DFT results

r²SCAN predicts that Ba2BeO3 (Cmce) has an atomic volume of 15.6 Å³/atom.

PBEsol gives YGaB2O6 (R-3) an atomic volume of 10.1 Å³/atom.

r²SCAN predicts that perovskite SrIrO3 (Pnma) has an atomic volume of 12.3 Å³/atom.

LDA gives TaCuNi (P6_3/mmc) an atomic volume of 12.9 Å³/atom.

r²SCAN gives KAgNaIrH6 (F-43m) an atomic volume of 11.2 Å³/atom.

r²SCAN predicts that TaVCo (Amm2) has an atomic volume of 13.7 Å³/atom.

r²SCAN+rVV10 gives CaIrAu (Imma) an atomic volume of 19.0 Å³/atom.

r²SCAN gives Ba2SrGe2 (C2/c) an atomic volume of 37.2 Å³/atom.

vdW-DF3-opt2 gives TlBiF4 (R-3m) an atomic volume of 18.5 Å³/atom.

PBEsol predicts that CoIn4Ni8 (C2/m) has an atomic volume of 13.2 Å³/atom.

r²SCAN predicts that TaNiRhPd (Pmmm) has an atomic volume of 13.9 Å³/atom.

r²SCAN gives TaWSi4 (P4/mmm) an atomic volume of 13.9 Å³/atom.

r²SCAN+rVV10 gives Ba3SnTe5 (I4/mcm) an atomic volume of 38.1 Å³/atom.

r²SCAN+U gives BaZnMnF6 (P312) an atomic volume of 16.1 Å³/atom.

HISS gives Y3PdIn5 (P-62m) (-0.75% uniaxial strain along [1-100]) an atomic volume of 23.8 Å³/atom.

r²SCAN+rVV10 gives K2UGeTe4 (P2/m) an atomic volume of 34.6 Å³/atom.

r²SCAN+rVV10 predicts that Na2HgSiS4 (I-4) has an atomic volume of 23.8 Å³/atom.

r²SCAN gives a random alloy of Ti0.25Fe0.75B (Pnma) an atomic volume of 8.8 Å³/atom.

PBE0 predicts that ordered Mg0.75Hg0.25Te (P-43m) has an atomic volume of 34.0 Å³/atom.

r²SCAN predicts that LaCo2In9 (P6/mmm) has an atomic volume of 22.7 Å³/atom.

r²SCAN gives Na9PTe3 (Pm-3m) an atomic volume of 28.7 Å³/atom.

HSE06 predicts that LaNiO3 (R-3c) (-1.2% uniaxial strain along [1-100]) (remark: doubtful: the cells may differ in a second way, such as a distortion that only some of them made, so their differences needn't come from the stated change) has an atomic volume of 11.0 Å³/atom. As measured, unstrained LaNiO3 (R-3c) has a volume of 11.25 Å³/atom (diffraction).

r²SCAN+D3(BJ) gives Sb2S2Se (R-3m) (at 3 GPa) an atomic volume of 23.6 Å³/atom.

PBEsol gives AgAuSrSnCl6 (R3) an atomic volume of 28.0 Å³/atom.

HSE06 predicts that In2SiO5 (Pnnm) has an atomic volume of 14.3 Å³/atom.

r²SCAN gives Y3RuAl3Si2 (P-62m) an atomic volume of 19.4 Å³/atom.

HSEsol gives SrBe4O5 (C2) an atomic volume of 9.4 Å³/atom.

rSCAN predicts that In2AlPSb2 (I-4m2) has an atomic volume of 29.9 Å³/atom.

r²SCAN+rVV10 predicts that Ta3As2Se (P-62m) has an atomic volume of 17.3 Å³/atom.

r²SCAN+rVV10 gives HgNpGeI6 (P312) an atomic volume of 43.6 Å³/atom.

r²SCAN predicts that CaAu5Zn2 (Immm) has an atomic volume of 19.3 Å³/atom.

r²SCAN gives TlCm3O6 (Cmc2_1) an atomic volume of 15.4 Å³/atom.